DFT results

In the lab, Mn5O8 (phase not stated) shows a density of 4.85 g/cm³ (293 K). According to r²SCAN+U, Mn5O8 (Imm2) has a ρ of 4.55 g/cc and a decomposition energy ΔEd (compound minus competing phases) of 65 meV per atom.
At the r2SCAN meta-GGA level, Sc2AgKSe4 (Imma) shows a cell volume per atom of 24 Å³/atom.
At the r2SCAN meta-GGA level, CuAu5 (P4/mmm) shows a cell volume per atom of 17 Å³/atom.
At the DFT (PBE) level, GaLi3P2 (I-42d) (NM calculation) shows a cell volume per atom of 16 Å³/atom.
At the r2SCAN meta-GGA level, Ru2KGe2 (I4/mmm) shows a bulk modulus B0 of 29 GPa.
According to DFT (PBE), IrMgK2O6 (Fm-3m) has a magnetic moment of 0.0 μB/atom.
In experiments on TiH2 (I4/mmm) at ambient pressure, a = 3.193, c = 4.267 Å (diffraction). In experiments on TiH2 (face-centred tetragonal, I4/mmm) at ambient pressure, the density is 3.91 g/cm³. According to DFT (PBEsol), tetragonal TiH2 (under an applied pressure of 2.5 GPa) has a cell length a of 3.164 Å, a lattice parameter c of 4.104 Å, a ρ of 4.032 g/cc, a mean distance to the closest neighbouring atom of 1.886 Å, a minimum first-shell coordination distance d_min of H of 1.886 Å and a longest H bond length in the first coordination shell of 2.237 Å.
At the SevenNet-l3i5 (machine-learned potential) level, NbW (Pm-3m) shows a cell volume per atom of 17 Å³/atom.
At the r2SCAN meta-GGA level, Ni11P4 (P1) shows a cell volume per atom of 11 Å³/atom.
According to DFT (PBEsol), RhCuAg2 (P4/mmm) has a magnetic moment of 0.1 μB/atom.
According to r2SCAN meta-GGA, Fe2KCsSe4 (C2) has a heat of formation of -0.9 eV atom⁻¹.
At the HSE06@PBE level, cubic perovskite CdCsF3 (Pm-3m) shows a calculated Eg (direct) of 6.699 eV.
At the r²SCAN linear response, Monte Carlo level, Ni2Sr2O3F2 (Fmmm) (transition: Néel) shows a Néel temperature from linear-response theory of 357 K.
According to DFT (PBEsol), Li2MgGa2 (R-3m) has a magnetic moment of 0.0 μB/atom.
According to r²SCAN+D4, Si3Br2Cl5 (P-1) (species: H2O) has an energy released on H2O uptake of 2.20 eV per molecule and a gravimetric H2O uptake in the first step of 2.1 %.
In experiments on unstrained ZnS (zincblende, F-43m), the electron mass is 0.3 m_e (298 K). At the DFT (PBE) level, ZnS (F-43m) (in the ZnSe lattice) shows a CBM effective mass of 0.13 m0.
According to the Bethe-Salpeter equation (on r²SCAN's bands), InLi4NaO4 (C2/m) has a BSE-calculated electron–hole binding energy of the lowest-lying spin-singlet exciton of 0.670 eV, an energy of the first bright exciton relative to the lowest singlet exciton of 0.000 meV, a total oscillator strength of the lowest bright exciton of 1.27 per nm³, a first bright exciton's oscillator strength in its most strongly absorbed polarisation of 3.8 per nm³ and an energy of the lowest singlet exciton relative to the lowest triplet of 154.0 meV.
According to PET-MAD-S 1.6 (machine-learned potential), PdAgSnSb (P3m1) has an arithmetic mean of the Voigt and Reuss shear moduli of 12.79 GPa, an E_VRH of 36.21 GPa, a C11 of 84.63 GPa, a C12 of 71.72 GPa, a C13 of 52.87 GPa and a C33 of 118.7 GPa.
Measurements on the (110) surface of InAs (F-43m) find a surface energy of 0.43 J/m² (single crystal, (110) face, indentation). According to r²SCAN+rVV10, the (110) facet of zinc-blende InAs (F-43m) has a surface energy σ of 0.7 J/m^2.
According to r²SCAN+rVV10, Co2TlSbO6 (C2/m) has a magnetic moment of 0.0 μB/atom.
At the RPBE level, Li8Se3O (Pm-3m) shows a calculated E_gap of 2.5 eV.
According to r2SCAN meta-GGA, Al4Ni5Si6 (I4/mmm) (remark: metallic, and in good metals electrons carry most of the heat) has a Debye average elastic wave velocity (vm) of 4.31 km/s, a fastest elastic wave speed in any crystal direction of 7.51 km/s, a slowest speed of sound in any crystal direction of 3.42 km/s, a longitudinal acoustic impedance of the polycrystalline aggregate of 33.8 MRayl and an amorphous limit of the lattice thermal conductivity at room temperature from the Cahill model of 1.19 W m⁻¹ K⁻¹.
According to r²SCAN+rVV10, V2TaSbO10 (P2_1/c) has a ρ of 4.95 g/cc, a decomposition energy ΔEd (compound minus competing phases) of -7 meV per atom and a cohesive energy (E_coh) of 5.97 eV atom⁻¹.
At the r2SCAN meta-GGA level, PrLi3Sb2 (P-3m1) (remark: 4f moments left out) shows a magnetic moment of 0.0 μB/atom.
At the HSE03 level, the (100) facet of α-cristobalite-like CO2 (10.2-Å-thick slab) shows an E_vac − E_CBM of 3.7 eV.
According to r2SCAN meta-GGA, Cu4SiS4 (P2_1/c) has a ρ of 4.50 g/cc, a decomposition energy ΔEd (compound minus competing phases) of 58 meV per atom and a cohesive energy (E_coh) of 3.98 eV atom⁻¹.
According to r2SCAN meta-GGA, Ti8P15 (Pm) has a calculated E_gap of 0.0 eV.
At the HSEsol level, ZnTe (P6422) shows a magnetic moment of 0.0 μB/atom.
According to PBEsol+DMFT at 600 K, paramagnetic, Cr2Si2O7 (C2/m) (double counting: following, kelvin: 600) has a calculated energy gap of the paramagnetic state from dynamical mean-field theory of 2.8 eV, a largest PM-state long-lived site magnetic moment along one axis calculated with DMFT of 3.0 μB and a maximum root-mean-square z component of the instantaneous local moment in DMFT of 3.08 μB.
According to r²SCAN+rVV10, averaged at 300 K, InSb2Se4Br (C2/m) has an average hole effective mass of 0.80 m0.
When SmS (Fm-3m) is measured, the density is 5.64 g/cm³ (pycnometry). According to DFT (PBE), SmS (Fm-3m) has a ρ of 6.66 g/cc, a decomposition energy ΔEd (compound minus competing phases) of -243 meV per atom and an electronic DOS g(EF) of 0.46 per eV per atom.
At the PET-OMAD-S (machine-learned potential) level, SrI2 (Fm-3m) shows a frequency of the lowest Γ-point optical mode (negative values denote imaginary frequencies) of 80.09 1/cm.